Computed values

According to DFT (r2SCAN), LiIr2O6 (P321) has a crystal density of 9.30 g/cm^3, a formation energy with respect to competing phases of 36 meV/atom, an energy of cohesion of 4.66 eV per atom and an electronic DOS g(E_F) of 0.59 per eV per atom.
At the DFT (r2SCAN) level, AsBa₂Pt₈ (Amm2) shows a worst-axis resistivity scaling figure of merit ρ_0 × λ of 36.8 ×10⁻¹⁶ Ω m².
At the DFT (r2SCAN) level, Ge₆MoTi₂ (C222) ((001)-plane biaxial strain: +1%, cell clamped out of plane) shows a DOS within ~0.2 eV of E_F of 0.315 states/eV per atom, a strain energy of 3.173 meV/atom and a mean in-plane stress (negative in compression) of 3.158 GPa.
According to r2SCAN+rVV10, C15H11Cl2NO4 (P-1) has an average QTAIM charge of C of 0.12 e, an average QTAIM charge of H of 0.15 e, an average QTAIM charge of O of -0.84 e, an average QTAIM charge of N of 0.37 e and an average QTAIM charge of Cl of -0.24 e.
According to DFT-PBEsol, Ca₂F₆Hg (Immm) (+1.2% isotropic strain within the (001) plane) has a static relative permittivity of 9.6.
At the DFT (r2SCAN) level, CNVW (P3m1) shows a ρλ figure of merit for basal-plane transport of 39.61 10⁻¹⁶ Ω m² and an out-of-plane (c-axis) ρλ product of 42.97 10⁻¹⁶ Ω m².
At the r2SCAN+rVV10 with HSE06 band edges level, Ce replacing Cd in CdSTe₄Zn₄ (Imm2) (remark: further charges may be stable) shows a zero-phonon energy for hole capture at a centre of charge 0 of 1.79 eV, a reorganisation energy λ for hole capture by a centre of charge 0 of 0.12 eV, a photoluminescence peak energy for radiative recombination of a valence-band hole with the defect in charge state 0 of 1.67 eV and a photoluminescence linewidth at 300 K for recombination of a valence-band hole with the defect in charge state 0 of 0.19 eV.
At the DFT (r2SCAN) level, Pt5GeSb (P4/mmm) shows an unscreened Drude plasma frequency ħω_p of 4.41 eV, an unscreened plasma energy (minimum over polarisation directions) of 4.07 eV, a lowest-energy plasmon of 15.18 eV, a solar absorptance of an opaque sample of 40 %, a visible light transmission (VLT) through a 10 nm film of 13 % and a width of the energy range where the principal components of Re ε differ in sign of 0.00 eV.
At the DFT (r2SCAN) level, CaN₂ (Cmcm) shows a net magnetization of 0.00 μB per atom.
According to DFT (r2SCAN), Cu₂PtSi (Immm) has a d_NN(Cu–Cu) of 2.52 Å and a Pt–Si nearest-neighbor distance of 2.52 Å.
According to hybrid DFT (HSE06), Ti replacing Hf in amorphous Hf₁₈.₁₈La₁₈.₁₈O₆₃.₆₄ (avg. over sites) (remark: this method missed its lab check; a learned potential made the glass) has a vertical charge transition level above the VBM, charge +1 to 0 of 2.52 eV, a vertical charge transition level below the CBM, charge +1 to 0 of 2.80 eV, a vertical charge transition level above the VBM, charge 0 to -1 of 5.17 eV, a vertical charge transition level below the CBM, charge 0 to -1 of 0.16 eV, a vertical charge transition level above the VBM, charge -1 to 0 of 2.62 eV and a vertical charge transition level below the CBM, charge -1 to 0 of 2.71 eV.
According to ensemble Monte Carlo (on r2SCAN's valleys corrected by HSE06), AgZnGaTe3 (C2221) (bands: hse06, direction: fastest, kelvin: 300, field: 20, length: 50) has a peak drift velocity v_p of electrons of 1.30 10⁷ cm/s, an electric field to reach 90% of the maximum electron drift velocity of 6.5 kV/cm, a field strength at which the electron drift velocity v_d peaks of 8.6 kV/cm, a percentage fall in electron velocity from its maximum on doubling the field of 38 %, an electron v_d (20 kV/cm) of 0.699 10⁷ cm/s and an average electron energy at 20 kV/cm of 0.407 eV.
According to hybrid DFT (HSE06), CuF₆Sr (P-1) has a high-frequency dielectric constant of 3.50, a refractive index of 1.87, a birefringence of 0.247, an optical reflectivity at photon energies below E_g of 0.092 and a clamped-ion polarisability of 10.5 Å³ per formula unit.
According to DFT (r2SCAN), BiO₆PtSc (P4₂nm) has a one-dimensional rms displacement of Bi atoms at 298 K of 0.058 Å, a one-dimensional rms displacement of Pt atoms at 298 K of 0.049 Å, a one-dimensional rms displacement of Sc atoms at 298 K of 0.067 Å and a one-dimensional rms displacement of O atoms at 298 K of 0.085 Å.
At the r2SCAN+rVV10 level, a substitutionally disordered alloy of CuAlS₁.₂₅Te₀.₇₅ (I-42d) shows an enthalpy of mixing of 58.0 meV/atom, a symmetric Margules parameter W of 0.495 eV per shared site, a crystal density of 4.43 g/cm^3 and a volume expansion relative to Vegard's rule of -0.2 %.
At the MACE-MPA-0 (machine-learned potential) level, CoIr₇Ru₄ (C2) shows a volume of 14.0 Å^3/atom.
According to r2SCAN shifted to the HSE06 gap, Br₂Ca₆ClN₃ (P-3m1) has a refractive index at 589 nm (E ⊥ c) of 2.15 and a refractive index n_c at 589 nm of 2.17.
According to DFT (r2SCAN), ZrTiCS (P63mc) has a 4d orbital population per Zr atom (occupied states) of 3.0, a 3d orbital population per Ti atom (occupied states) of 2.8, an occupied Ti 3d band center relative to the Fermi level of -3.09 eV, a 2p orbital population per C atom (occupied states) of 3.4, an occupied C 2p band center relative to the Fermi level of -3.55 eV and a 3p orbital population per S atom (occupied states) of 4.6.
At the DFT (r2SCAN) level, Li replacing Ir in IrSn (P-3m1) (1 in every 18 substituted) shows a DOS within ~0.4 eV of E_F of 0.394 states/eV per atom.
According to r2SCAN+rVV10 with HSE06 band edges, a Hf(0001)/Ba₄Sb₂O(001) Schottky contact (remark: this method failed a lab check: a barrier's change between two metals on one substrate) has an electron barrier height of -0.00562 eV and a hole barrier height of 0.962 eV.
According to MACE-MPA-0 (machine-learned potential), α-alane (AlH₃) (at 20 gigapascals) has a volume of 6.5 Å^3/atom. Experiment gives AlH3 (Pnnm) at ambient pressure a volume of 9.52 Å³/atom (293 K, diffraction).
According to r2SCAN+rVV10, Br₂O₁₁Te₄Zr₂ (P-1) has a C24 of 8.2 GPa, a C25 of 8.9 GPa, a C26 of 0.5 GPa, a C34 of 9.3 GPa, a C35 of 1.4 GPa and a C36 of 0.0 GPa.
At the HISS+SOC level, Au₂HgS₂Se₂Si (Fmm2) shows a volume of 23.2 Å^3/atom.
According to r2SCAN+rVV10, As₂La₄Sb (Cmcm) has a bulk modulus K of 57 GPa.